Simulation summary

When Cd5 Mg2 S1 Te6 [#8] is calculated with PET-OMat-S+D3(BJ) (machine-learned potential), the volume per atom is 32.5 Å³/atom. We ran r2SCAN on Fe1 Mo2 Ta3 [#123] and found that its volume per atom is 16.0 Å³/atom. We ran r2SCAN on Ag2 Ge2 Y1 [#139] and found that its volume per atom is 19.6 Å³/atom. As measured, NiSeO4 (Cmcm) has a volume of 11.58 Å³/atom (diffraction). We ran r²SCAN+rVV10 on NiSeO4 [Cmcm] (remark: not the ground state) and found that its volume per atom is 11.4 Å³/atom. When Ag1 Cu1 S4 Tl2 [#121] ((001) biaxial strain, ε = +2.4%) is calculated with HSE06, the volume per atom is 24.3 Å³/atom. When Al7 Nb6 [#166] is calculated with r2SCAN, the volume per atom is 16.3 Å³/atom. When In1 S1 Sb3 Te5 [#8] is calculated with r²SCAN+rVV10, the volume per atom is 31.3 Å³/atom. When Ag3 Al1 [#221] is calculated with r2SCAN, the volume per atom is 16.6 Å³/atom. We ran r2SCAN on SrY2Se4 [P2/c] and found that its volume per atom is 30.6 Å³/atom. We ran HISS on NaLiSrSiO4 [I-4] and found that its volume per atom is 11.8 Å³/atom. We ran r2SCAN on Mn1 Na2 S3 [#12] and found that its volume per atom is 18.8 Å³/atom. We ran r2SCAN on Ba2 In7 Zn1 [#115] and found that its volume per atom is 29.1 Å³/atom. In the lab, Sb1 Sc1 (Fm-3m) at ambient pressure shows a volume of 24.87 Å³/atom (diffraction). When Sb1 Sc1 [#194] (1 GPa) is calculated with LDA, the volume per atom is 24.1 Å³/atom. When MgZrPtAu [F-43m] is calculated with r2SCAN, the volume per atom is 18.0 Å³/atom. When H1 Ni8 Pr4 [#25] (NM calculation) is calculated with r2SCAN, the volume per atom is 15.3 Å³/atom. When Ge2 N4 Sn1 [#74] ((010) biaxial strain, ε = +1%) is calculated with PBEsol, the volume per atom is 11.2 Å³/atom.